Computed values

* AgAlGeTe4 (space group I-4): HSE06 calculated minimum vertical gap between the valence and conduction bands 1.75 eV, calculated energy gap including spin-orbit interaction 0.85 eV, calculated min. direct gap (incl. SOC) 1.46 eV
* barium cerate (BaCeO3) (space group Imma): HSE06 calculated minimum vertical gap between the valence and conduction bands 4.12 eV [observed: BaCeO3 (Pnma): optical gap = 3.1 eV (powder, onset of absorption edge, air-annealed, optical transmission)]
* pyrochlore Y2Pt2O7: HSE06 calculated minimum vertical gap between the valence and conduction bands 3.63 eV, calculated energy gap including spin-orbit interaction 3.10 eV
* Rb3NaTe2 (space group Ibam): HSE06 calculated minimum vertical gap between the valence and conduction bands 2.66 eV, calculated energy gap including spin-orbit interaction 2.45 eV, calculated min. direct gap (incl. SOC) 2.47 eV
* Mg2NiO3 (space group Immm): GW (G₀W₀@r2SCAN) calculated minimum vertical gap between the valence and conduction bands 5.23 eV, calculated energy gap including spin-orbit interaction 5.12 eV, quasiparticle residue at the top of the valence band 0.68, QP renormalization factor Z_CBM 0.68
* UBr3F (space group C2/m): HSE06 calculated minimum vertical gap between the valence and conduction bands 3.11 eV
* C5H5BBrNO2 (space group P21/c): HSE06 calculated minimum vertical gap between the valence and conduction bands 4.51 eV, calculated energy gap including spin-orbit interaction 4.50 eV
* Rb3YSb2O6 (space group P-3m1): HSE06 calculated minimum vertical gap between the valence and conduction bands 4.19 eV, calculated energy gap including spin-orbit interaction 3.86 eV, calculated min. direct gap (incl. SOC) 4.13 eV
* MnGa2SeS3 (space group P1): HSE06 calculated minimum vertical gap between the valence and conduction bands 3.25 eV
* Ge5F12 (space group P21/c): HSE06 calculated minimum vertical gap between the valence and conduction bands 5.86 eV, calculated energy gap including spin-orbit interaction 5.79 eV
* MgScSbO5 (space group C2/c): r2SCAN+rVV10 calculated minimum vertical gap between the valence and conduction bands 3.84 eV
* Mg3Mn4O7 (space group Immm): HSE06 calculated minimum vertical gap between the valence and conduction bands 3.39 eV
* Ca6N3I2F (space group P-3m1): HSE06 calculated minimum vertical gap between the valence and conduction bands 2.96 eV
* Li2NpPuBr8 (space group P-1): HSE06 calculated minimum vertical gap between the valence and conduction bands 2.66 eV
* NiSb2F8·6H2O (space group P21/c): HSE06 calculated minimum vertical gap between the valence and conduction bands 6.38 eV, calculated energy gap including spin-orbit interaction 6.31 eV
* La2HgO4 (space group C2/m): r²SCAN calculated minimum vertical gap between the valence and conduction bands 2.98 eV, calculated energy gap including spin-orbit interaction 2.81 eV
* gadolinium diiodide (GdI2) (space group R3m): r2SCAN+rVV10 calculated minimum vertical gap between the valence and conduction bands 1.15 eV, calculated energy gap including spin-orbit interaction 0.41 eV
* hexagonal WO3 (space group P6/mmm): HSE06 calculated minimum vertical gap between the valence and conduction bands 2.53 eV, calculated energy gap including spin-orbit interaction 1.69 eV, calculated min. direct gap (incl. SOC) 2.51 eV [observed: WO3 (P21/c): smallest direct gap = 3.5 eV (direct optical gap, photoelectrochemical); WO3 (P6/mmm): band gap = 2.81 eV (nanostructure, UV-vis diffuse reflectance)]
* C6H5NS4 (space group P21/c): HSE06 calculated minimum vertical gap between the valence and conduction bands 3.01 eV, calculated energy gap including spin-orbit interaction 2.97 eV
* CsAg3Se2 (space group C2/m): HSE06 calculated minimum vertical gap between the valence and conduction bands 0.97 eV
* Sr2Bi2O5 (space group Pnma): HSE06 calculated minimum vertical gap between the valence and conduction bands 3.27 eV, calculated energy gap including spin-orbit interaction 3.16 eV, calculated min. direct gap (incl. SOC) 3.23 eV
* RbNaCo2Cl8 (space group P1): HSE06 calculated minimum vertical gap between the valence and conduction bands 2.53 eV
* ScMoO4Cl (space group C2/m): HSE06 calculated minimum vertical gap between the valence and conduction bands 4.57 eV, calculated energy gap including spin-orbit interaction 4.51 eV
* C10H9ClN4S (space group P-1): HSE06 calculated minimum vertical gap between the valence and conduction bands 3.09 eV, calculated energy gap including spin-orbit interaction 3.02 eV
* bismuth fluoride (BiF3) (space group Imm2): HSE06 calculated minimum vertical gap between the valence and conduction bands 7.05 eV, calculated energy gap including spin-orbit interaction 5.61 eV, calculated min. direct gap (incl. SOC) 5.79 eV
* Mg3Mn5O4(BO3)4 (space group P1): HSE06 calculated minimum vertical gap between the valence and conduction bands 2.18 eV
* thallium(I) perchlorate (TlClO4) (space group Pnma): HSE06 calculated minimum vertical gap between the valence and conduction bands 6.47 eV, calculated energy gap including spin-orbit interaction 5.95 eV, calculated min. direct gap (incl. SOC) 6.14 eV
* C17H17ClN2O (space group P-1): HSE06 calculated minimum vertical gap between the valence and conduction bands 3.72 eV, calculated energy gap including spin-orbit interaction 3.66 eV
* chalcopyrite zinc silicon arsenide: HSE06 calculated minimum vertical gap between the valence and conduction bands 1.75 eV [observed: smallest direct gap = 2.13 eV (300 K, A transition, electroreflectance)]
* K2AuOH (space group P21/m): HSE06 calculated minimum vertical gap between the valence and conduction bands 3.16 eV, calculated energy gap including spin-orbit interaction 2.69 eV, calculated min. direct gap (incl. SOC) 3.08 eV
* Sr3CaHf4O12 (space group Pm): HSE06 calculated minimum vertical gap between the valence and conduction bands 5.91 eV, calculated energy gap including spin-orbit interaction 5.81 eV
* KMg(NH)(NH2) (space group Pnma): HSE06 calculated minimum vertical gap between the valence and conduction bands 3.11 eV, calculated energy gap including spin-orbit interaction 3.11 eV